Calculated properties

According to BEEF-vdW, Mn3Sn in P63/mmc has a spin moment at the Mn site of 3.29 μB. Experiment gives it an ordered moment of 3 μB (hexagonal, AB-stacked breathing kagome, for Mn, neutron diffraction).
According to LAK, 2-manganese tetraphosphide has a spin moment at the Mn site of 0.00 μB.
According to PBE+D3, spessartine (Mn3Al2Si3O12) (remark: D3 may have made this false) has a spin moment at the Mn site of 4.24 μB.
At the optB88-vdW level, manganous sulfate in Cmcm, No. 63 shows a spin moment at the Mn site of 4.12 μB. In the lab, it shows an ordered moment of 4.8 μB (orthorhombic, for Mn, 4.2 K).
According to rVV10, manganese bismuth telluride in R-3m, No. 166 has a spin moment at the Mn site of 4.23 μB. Experimentally, Bi2MnTe4 (R-3m) has an ordered moment of 4.04 μB (for Mn, 10 K, neutron powder diffraction).
According to BLYP, rock-salt manganous oxide has a spin moment at the Mn site of 4.07 μB. In experiments on it, the ordered moment is 4.79 μB (for Mn).